ordered Mg<sub>0.25</sub>Zn<sub>0.75</sub>Se in P-43m, Zn-on-Se antisite defect, under the most favorable growth conditions for the defect by r2SCAN with HSE06 band edges => E<sub>form</sub> (E<sub>F</sub> at midgap) 2.50 eV
BaLuFe4O7 in P21 by HSE06 => magnitude of the largest Fe magnetic moment within atomic spheres 3.75 μ_B, magnitude of the largest O magnetic moment within atomic spheres 0.20 μ_B
NaSbTe<sub>2</sub> in R-3m by PET-OMAD-S+D3(BJ) (machine-learned potential) => average volume per atom 29.0 Å³/atom
AsTe<sub>3</sub> in R-3m by r2SCAN+rVV10 => principal plasma energy ratio ħω_p,mid/ħω_p,max 0.93, solar absorptivity of a planar surface 4 %, visible light transmittance of a film 10 nm thick 25 %, −ε<sub>1</sub>/ε<sub>2</sub> at 633 nm 7.91, R at 633 nm 96 %, difference in %R between polarizations (λ = 633 nm) 1 points
U<sub>2</sub>PtC<sub>2</sub> in I4/mmm by r²SCAN => D(E<sub>F</sub>) 0.63 per eV per atom
SbF<sub>3</sub> in Cmcm by HSE06 => computed band gap 5.08 eV [lab value: SbF3 (Ama2): optical gap = 4.3 eV (UV-vis-NIR absorption edge)]
SrY(BO3)2 in R-3 by r²SCAN => E<sub>f</sub> -2.94 eV/atom
CaLa<sub>4</sub>Au<sub>5</sub> in P4/mmm by r²SCAN => D(E<sub>F</sub>) 0.73 per eV per atom